DFT results

RbLiPbF6 in P-31c by HSE => calculated band gap 5.70 eV
Fd-3m YNi2(100) on Pnma NiGe(001) by r2SCAN+rVV10 => work of separation 3.46 J/m², shortest distance across 2.23 Å, contact potential -1.77 eV
ordered Mo0.5W0.5S3 in P4/n by GGA-PBEsol (remark: doubtful: it relaxed to a cell whose proportions differ from the given one's by over 8%) => calculated smallest direct gap 0.996 eV
Hf-Ta-Al compound HfTaAl4 in F-43m by r²SCAN => shear modulus 103 GPa, Young's modulus 250 GPa, Poisson ratio 0.21, density 7.94 g/cm³, hydrostatic bulk modulus 143 GPa, universal anisotropy index 0.04
lanthanum titanium vanadium nitride La2TiVN5 in Cmc21 by r²SCAN => nearest neighbours (V–N) 1.74 Å, nearest neighbours (Ti–N) 1.84 Å, nearest neighbours (La–N) 2.50 Å
MnCl2F in C2/m by r2SCAN+U => largest spin moment within a sphere 3.47 μB
Cu2O in Pn-3m by PET-OMat-S+D3(BJ) (machine-learned potential) => volume 12.7 Å³ per atom; vs lab value: volume = 12.96 Å³/atom (diffraction)
NP3Pt2 in P21, -3% uniaxial strain along [010] by PBE0 => calculated smallest direct gap 1.988 eV